a Pourbaix diagram (r²SCAN+U+rVV10, with tabulated energies of ions and oxides) gives Fe$_{5}$Cl$_{12}$ (No. 10) (pH: 7) an aqueous decomposition free energy ΔG$_{pbx}$ at 1.23 V and pH 7 of 0.79 eV per atom, an atomic fraction lost to dissolution or gas evolution at pH 7 and 1.23 V (excluding O and H) of 71 % and a volume of O-bearing solid corrosion products normalized to the volume of material consumed (pH 7, 1.23 V) of 0.3.

a Pourbaix diagram (r²SCAN, with tabulated energies of ions and oxides) predicts that NiCN$_{2}$ (No. 194) (pH: 7) has an aqueous decomposition free energy ΔG$_{pbx}$ at 1.23 V and pH 7 of 2.32 eV per atom, an atomic fraction lost to dissolution or gas evolution at pH 7 and 1.23 V (excluding O and H) of 100 % and a volume of O-bearing solid corrosion products normalized to the volume of material consumed (pH 7, 1.23 V) of 0.0.